Measurements on AgCuS (Cmcm) find a volume of 18.00 Å³/atom (diffraction). AFQMC on the volume (with the RPA's size correction) predicts that AgCuS [Cmcm] has a B_0 (AFQMC) of 44.3 GPa, an AFQMC equilibrium volume of 18.53 A^3/atom and a volume correction ΔV/V from AFQMC of 4.4 %. LDA gives antiperovskite Mg3NBi a softest optical mode frequency at q = 0 (negative if unstable) of 143.5 1/cm. r²SCAN+rVV10 with HSE06 band edges predicts that a cubic GaAs(110)/tetragonal Na2HgO2(110) junction has a VBO (GaAs − Na2HgO2) of 2.61 eV and a CBO (GaAs − Na2HgO2) of 1.12 eV. r2SCAN predicts that Ca3GaO [Pm-3m, cubic] has a Bader partial charge averaged over Ca sites of 1.33 e, a Bader partial charge averaged over Ga sites of -2.42 e and a Bader partial charge averaged over O sites of -1.57 e. r2SCAN gives Sr4CaNb3O12 [Im-3m] an electric field gradient V_zz at Sr of -0.12 ×10²¹ V/m², an asymmetry parameter η of the Sr EFG tensor of 0.00, an unsigned quadrupole coupling constant (QCC) of Sr of 0.857 MHz, a highest NQR transition frequency for Sr of 0.143 MHz, an electric field gradient V_zz at Ca of 0.00 ×10²¹ V/m² and an electric field gradient V_zz at Nb of -20.6 ×10²¹ V/m². r2SCAN predicts that Eu-151 Mossbauer data on NaEu2AlP3 [C2/m, monoclinic] has an average isomer shift relative to EuF3 of -10.3 mm/s. r2SCAN predicts that Mn2Pd5Sb [Pbam, orthorhombic] has a largest sphere-integrated spin magnetic moment of 4.26 Bohr magnetons and an energy of the lowest competing magnetic order relative to the lowest altermagnetic order of -12 meV per magnetic atom. MACE-MPA-0 (machine-learned potential) gives RhAl5 [P-62m, hexagonal] a ΔE_f of -0.3 eV atom⁻¹.